First-principles data

Q: What does r2SCAN give for Zn2Ge3O8(110) (P4332) (top layer a half-occupied layer of Ge2O4, then 2 O)?
A: The surface energy γ is 1.32 J/m2.

Q: What does r2SCAN give for NbSiSb(100) (P4/nmm) (top layer NbSiSb, then NbSiSb)?
A: The shift of the outer Nb atoms toward the vacuum, relative to the slab midplane is -0.16 Å, the shift of the outer Si atoms toward the vacuum, relative to the slab midplane is -0.18 Å and the shift of the outer Sb atoms toward the vacuum, relative to the slab midplane is 0.06 Å.

Task: estimate the r2SCAN result for SrCuCrSe3 (Cmcm).
Answer: unscreened plasma frequency 0.42 eV, Fermi velocity vF (rms) 1.68 ×10⁵ m/s, ρ·λ 513 ×10⁻¹⁶ Ω m², minimum plasma frequency 0.19 eV, largest principal plasma frequency 0.50 eV and ρλ along the most favorable axis 354 ×10⁻¹⁶ Ω m²

Task: estimate the r2SCAN+rVV10 with HSE06 band edges result for a BiOI(001)/Ge(100) junction, coincidence cell 2.
Answer: valence band offset ΔEv (positive if lower in the substrate) -2.47 eV and conduction band offset ΔEc (positive if lower in the substrate) -1.13 eV

Q: What does r2SCAN give for Zr2ZnAs (P21/m)?
A: The magnitude of the As quadrupole coupling constant is 31.4 MHz and the highest NQR transition frequency for As is 17.5 MHz.

Task: estimate the BLYP result for the (001) surface of Ti4In2C (I41/amd) (6.4 Å film) (remark: doubtful: it includes the strain energy of another functional's geometry).
Answer: surface energy γ 0.66 J/m2

Task: estimate the r2SCAN result for lithium orthophosphate (P-43m).
Answer: average volume per atom 15.2 Å3/atom
Experiment gives Li3PO4 (Pnma) a volume of 9.83 Å³/atom (diffraction).

Task: estimate the r2SCAN+U shifted to the HSE06 gap result for Co4B2S6O25 (P-1).
Answer: static refractive index n(0) 1.66, clamped-ion dielectric permittivity ε(∞) 2.76, optical constant n at 589 nm 1.68, optical anisotropy Δn in the long-wavelength limit 0.032, Δn at 589 nm 0.033 and Vd 67

Q: What does HSE06+D3(BJ) give for IrSnSe4 (P2/m)?
A: The compression modulus is 76 GPa.

Q: What does r2SCAN+U give for Bi2NiRhO6 (P21/c)?
A: The magnitude of the Ni quadrupole coupling constant is 6.05 MHz, the highest NQR transition frequency for Ni is 3.39 MHz, the main component Vzz of the EFG tensor at Rh is -2.42 ×10²¹ V/m² and the Rh-site field-gradient asymmetry parameter is 0.75.

Q: What does r2SCAN+rVV10 give for Cu2Pt(NH3)2(CN)6 (P-3m1)?
A: The electron effective mass m* is 6.80 m0.

Task: estimate the r2SCAN result for cubic Laves phase CaIr2 (remark: metallic, and in good metals electrons carry most of the heat).
Answer: bulk modulus divided by modulus of rigidity 2.47, vl 4.59 km s⁻¹, shear wave velocity 2.35 km s⁻¹, average sound velocity 2.63 km s⁻¹, Debye temperature θD 300 K and κ_min 0.76 W/mK